First-principles data

At the DFT (r2SCAN) level, Er2Ti2O7 [Fd-3m] shows a constant-volume heat capacity at 50 K of 44 J/(mol K), a constant-volume heat capacity at 100 K of 94 J/(mol K), a constant-volume heat capacity at 200 K of 172 J/(mol K), a constant-volume heat capacity at 298 K of 213 J/(mol K), a constant-volume heat capacity at 600 K of 255 J/(mol K) and a constant-volume heat capacity at 1000 K of 267 J/(mol K). When Er2Ti2O7 (Fd-3m) is measured, the heat capacity is 219 J/(mol K) (298.15 K, adiabatic calorimetry). At the DFT (r2SCAN) level, NiAs-type CrTe shows an energy above the ground-state hull of 30 meV atom⁻¹, an atomization energy per atom of 3.25 eV/atom, a density of states at the Fermi level of 0.38 per eV per atom, a Sommerfeld parameter γ from the bare DOS at E$_{F}$ of 1.76 mJ/(mol K²), a crystallographic density D$_{x}$ of 6.28 g/cc and a formation energy E$_{f}$ calculated with spin–orbit coupling (SOC) of -0.365 eV/atom. According to PBEsol+DMFT, Co$_{2}$AlSi$_{2}$ [P$\bar{3}$m1, no. 164] ((0001)-plane biaxial strain: +1%) has a linear specific heat coefficient γ of 4.190 mJ/(mol K²). According to DFT (r2SCAN), Ag$_{3}$Ti$_{3}$S$_{8}$ [R$\bar{3}$m, no. 166] has an energy above the ground-state hull of 35 meV atom⁻¹, an atomization energy per atom of 4.28 eV/atom, a density of states at the Fermi level of 0.34 per eV per atom, a Sommerfeld parameter γ from the bare DOS at E$_{F}$ of 11.2 mJ/(mol K²) and a crystallographic density D$_{x}$ of 4.27 g/cc. At the r2SCAN+U, harmonic, at constant volume level, LiIrMo$_{3}$O$_{8}$ [P6$_{3}$mc, no. 186] shows a C$_{V}$ at 298 K (harmonic, r²SCAN+U) of 229 J/(mol K). According to DFT (r2SCAN), BaZn [Pm$\bar{3}$m, no. 221] has a phonon entropy at 50 K of 25.8 J/(mol K), a phonon entropy at 100 K of 54.6 J/(mol K), a phonon entropy at 200 K of 87.6 J/(mol K), a phonon entropy at 298 K of 107.2 J/(mol K), a phonon entropy at 600 K of 142.0 J/(mol K) and a phonon entropy at 1000 K of 167.4 J/(mol K). At the r2SCAN+rVV10 level, amorphous zinc tin indium oxide (Zn$_{0.73}$Sn$_{0.22}$In$_{0.05}$O$_{1.245}$) (remark: a learned potential made the glass) shows a vibrational entropy S$_{vib}$ at 300 K of 2.72 k_B per atom and a zero-point vibrational energy (ZPVE) of 60.3 meV atom⁻¹. At the DFT (r2SCAN) level, Ag4ZrF10 [I4/m] shows an energy above the ground-state hull of 42 meV atom⁻¹, an atomization energy per atom of 3.90 eV/atom, a density of states at the Fermi level of 0.38 per eV per atom, a Sommerfeld parameter γ from the bare DOS at E$_{F}$ of 13.5 mJ/(mol K²) and a crystallographic density D$_{x}$ of 5.88 g/cc. At the DFT (r2SCAN) level, TiVPt$_{6}$ [P4/mmm, no. 123] shows an energy above the ground-state hull of 2 meV atom⁻¹, an atomization energy per atom of 6.15 eV/atom, a density of states at the Fermi level of 0.57 per eV per atom, a Sommerfeld parameter γ from the bare DOS at E$_{F}$ of 10.64 mJ/(mol K²), a crystallographic density D$_{x}$ of 17.6 g/cc and a formation energy E$_{f}$ calculated with spin–orbit coupling (SOC) of -0.701 eV/atom. At the PBEsol+DMFT level, the (100) Ba$_{2}$CuO$_{3}$ surface [Immm, no. 71] (5.6 Å thick film) shows a linear specific heat coefficient γ of 2.490 mJ/(mol K²). According to DFT (r2SCAN), TiMo$_{3}$ [P4/mmm, no. 123] has a lowest optical phonon frequency at Γ (imaginary shown as negative) of 147.8 cm⁻¹, a direction-averaged CLTE at 300 K of 5.862 ppm/°C, a Grüneisen coefficient at a temperature of 300 K of 1.582, a heat capacity C$_{p}$ at 300 K of 94.56 J/(mol K) and an entropy at 298.15 K of 111.48 J/(mol K). According to DFT (r2SCAN), NiHg [Pm$\bar{3}$m, no. 221] has an energy above the ground-state hull of 234 meV atom⁻¹, an atomization energy per atom of 2.33 eV/atom, a density of states at the Fermi level of 0.58 per eV per atom, a Sommerfeld parameter γ from the bare DOS at E$_{F}$ of 2.74 mJ/(mol K²), a crystallographic density D$_{x}$ of 14.3 g/cc and a formation energy E$_{f}$ calculated with spin–orbit coupling (SOC) of 0.174 eV/atom. As measured, NiHg (AuCu (L1_0) type, P4/mmm) has a density of 15.4 g/cm³ (X-ray density, X-ray diffraction). According to DFT-PBEsol, TaPtSi [Pnma, no. 62] has a lowest optical phonon frequency at Γ (imaginary shown as negative) of 59.36 cm⁻¹, a direction-averaged CLTE at 300 K of 7.942 ppm/°C, a Grüneisen coefficient at a temperature of 300 K of 2.272, a heat capacity C$_{p}$ at 300 K of 70.02 J/(mol K) and an entropy at 298.15 K of 98.37 J/(mol K). At the DFT (r2SCAN) level, Sr$_{4}$InO$_{5}$ [I4, no. 79] shows an energy above the ground-state hull of 125 meV atom⁻¹, an atomization energy per atom of 4.96 eV/atom, a density of states at the Fermi level of 0.14 per eV per atom, a Sommerfeld parameter γ from the bare DOS at E$_{F}$ of 3.2 mJ/(mol K²) and a crystallographic density D$_{x}$ of 5.39 g/cc. According to r2SCAN+rVV10, amorphous As–Sb–Te–Se (9 at.% As, 19 at.% Sb, 65 at.% Te and 7 at.% Se) (remark: a learned potential made the glass) has a vibrational entropy S$_{vib}$ at 300 K of 6.00 k_B per atom and a zero-point vibrational energy (ZPVE) of 17.7 meV atom⁻¹. At the r2SCAN+U level, Ce$_{6}$PaO$_{12}$ [R$\bar{3}$, no. 148] shows a density of states at the Fermi level of 0.96 per eV per atom, a Sommerfeld parameter γ from the bare DOS at E$_{F}$ of 43.1 mJ/(mol K²), a crystallographic density D$_{x}$ of 6.92 g/cc and a DOS at the Fermi level (SOC included) of 0.96 per eV per atom. According to DFT-PBEsol, InBiTe$_{2}$ [R3m, no. 160] has an entropy at 298.15 K of 213.12 J/(mol K). According to r2SCAN+U, Sr$_{3}$Ni$_{2}$O$_{6}$ [R$\bar{3}$c, no. 167] has a phonon entropy at 50 K of 12 J/(mol K), a phonon entropy at 100 K of 55 J/(mol K), a phonon entropy at 200 K of 152 J/(mol K), a phonon entropy at 298 K of 233 J/(mol K), a phonon entropy at 600 K of 404 J/(mol K) and a phonon entropy at 1000 K of 539 J/(mol K). According to PBEsol+DMFT, a (10-11) film of AlB$_{2}$ (~10 Å thick, outermost Al replaced by Ti) has a linear specific heat coefficient γ of 3.567 mJ/(mol K²). At the DFT (r2SCAN) level, Hf$_{3}$CoC [Cmcm, no. 63] shows an energy above the ground-state hull of 71 meV atom⁻¹, an atomization energy per atom of 6.84 eV/atom, a density of states at the Fermi level of 0.53 per eV per atom, a Sommerfeld parameter γ from the bare DOS at E$_{F}$ of 6.25 mJ/(mol K²), a crystallographic density D$_{x}$ of 12.59 g/cc and a formation energy E$_{f}$ calculated with spin–orbit coupling (SOC) of -0.565 eV/atom. At the r2SCAN, quasi-harmonic to first order, at constant pressure, with the electrons' part, if any level, BaSr$_{2}$MgSi$_{2}$O$_{8}$ [P$\bar{3}$m1, no. 164] shows a heat capacity at constant pressure at 300 K (r2SCAN) of 263 J/(mol K). At the DFT (r2SCAN) level, HfTiAuIn [P4mm, no. 99] shows an energy above the ground-state hull of 84 meV atom⁻¹, an atomization energy per atom of 4.56 eV/atom, a density of states at the Fermi level of 0.71 per eV per atom, a Sommerfeld parameter γ from the bare DOS at E$_{F}$ of 6.68 mJ/(mol K²), a crystallographic density D$_{x}$ of 11.67 g/cc and a formation energy E$_{f}$ calculated with spin–orbit coupling (SOC) of -0.367 eV/atom. According to r2SCAN, harmonic, at constant volume, SrHf$_{4}$N$_{6}$ [Cmcm, no. 63] has a r2SCAN harmonic phonon heat capacity at 298 K of 212 J/(mol K). At the r2SCAN+U level, K$_{3}$Cu$_{2}$CoF$_{9}$ [P4/mmm, no. 123] shows an energy above the ground-state hull of 18 meV atom⁻¹, a density of states at the Fermi level of 0.15 per eV per atom, a Sommerfeld parameter γ from the bare DOS at E$_{F}$ of 5.4 mJ/(mol K²) and a crystallographic density D$_{x}$ of 4.02 g/cc.